First-principles data

Within optB86b-vdW, Ge5Te3Br4 (Imm2) is found to have a cell volume per atom of 29 Å³ per atom. Within r2SCAN+rVV10, Ca2AsBr (R-3m) is found to have a cell volume per atom of 28 Å³ per atom. Within DFT (r2SCAN), BiAlWO6 (P3) is found to have a cell volume per atom of 13 Å³ per atom. Cr2GeS4 (P2/m) was studied in r2SCAN+rVV10, where its cell volume per atom equals 18 Å³ per atom. Within DFT (PBE), ZrTiN2 (P4/nmm) ((2+2) SL) is found to have a cell volume per atom of 11 Å³ per atom. CaNi2Zn3 (P6/mmm) was studied in DFT (r2SCAN), where its cell volume per atom equals 15 Å³ per atom. Within DFT (r2SCAN), SeO2 (selenious anhydride) (P2_12_12_1) is found to have a cell volume per atom of 15 Å³ per atom. Experiment gives SeO2 (P42/mbc) a volume of 14.65 Å³/atom (173 K, diffraction). Within DFT (r2SCAN), K3Cu2S3 (P-62m) is found to have a cell volume per atom of 24 Å³ per atom. Pb2HfTiO6 (P4mm) was studied in DFT (r2SCAN), where its cell volume per atom equals 14 Å³ per atom. FeCr3O4(OH)4 (Cm) was studied in DFT (r2SCAN), where its cell volume per atom equals 8 Å³ per atom. Within DFT (r2SCAN), CrB-type YCo (Cmcm) is found to have a cell volume per atom of 21 Å³ per atom. Within DFT-LDA, zincblende beryllium selenide (F-43m) is found to have a cell volume per atom of 17 Å³ per atom. Within r2SCAN+D4, YCuTeS (Pnma) is found to have a cell volume per atom of 24 Å³ per atom. Within r2SCAN+rVV10, Cs3As2Cl9 (P-3m1) is found to have a cell volume per atom of 30 Å³ per atom. Within DFT (r2SCAN), MgAu2 (I4/mmm) is found to have a cell volume per atom of 18 Å³ per atom. Within DFT (r2SCAN), UPd2Sn (I4/mmm) is found to have a cell volume per atom of 20 Å³ per atom. NaAgBr2 (P4/mmm) was studied in DFT (PBEsol), where its cell volume per atom equals 24 Å³ per atom. Within PET-OMAD-S (machine-learned potential), SrCa3O4 (Pm-3m) is found to have a cell volume per atom of 14 Å³ per atom. KAlSiTe4 (I222) was studied in r2SCAN+rVV10, where its cell volume per atom equals 35 Å³ per atom. RbFeCl3 (Amm2) was studied in DFT (PBE), where its cell volume per atom equals 27 Å³ per atom. Within DFT (PBEsol), Cs3RbI4 (Pm-3m) is found to have a cell volume per atom of 54 Å³ per atom. Ba2NiTcO6 (R-3m) was studied in r2SCAN+U, where its cell volume per atom equals 14 Å³ per atom. Within DFT (r2SCAN), Zn3Ga2Te2O12 (C2) is found to have a cell volume per atom of 12 Å³ per atom. SrZnSn2O6 (C2/m) was studied in hybrid DFT (HSE06), where its cell volume per atom equals 15 Å³ per atom. Ca4EuO5 (I4/m) was studied in DFT (r2SCAN), where its cell volume per atom equals 14 Å³ per atom. BeCN2 (Cm) was studied in hybrid DFT (HSE06), where its cell volume per atom equals 11 Å³ per atom. Ca5Hg3 (I4/mcm) was studied in DFT (r2SCAN), where its cell volume per atom equals 31 Å³ per atom. In experiments on it, the volume is 30.81 Å³/atom (diffraction). matlockite-type PbFBr was studied in DFT (PBE), where its cell volume per atom equals 24 Å³ per atom. When PbFBr (P4/nmm) is measured, the volume is 22.10 Å³/atom (diffraction). Ga7P3Sb4 (R3m) was studied in BLYP+D3(BJ), where its cell volume per atom equals 25 Å³ per atom. Within PET-OMAD-S (machine-learned potential), defect chalcopyrite cadmium gallium telluride is found to have a cell volume per atom of 31 Å³ per atom. Measurements on it find a volume of 31.32 Å³/atom (diffraction). Within DFT (r2SCAN), HoAuCd (P-62m) is found to have a cell volume per atom of 22 Å³ per atom. Within PET-OMAD-S (machine-learned potential), Ga2PAs (P-4m2) is found to have a cell volume per atom of 21 Å³ per atom.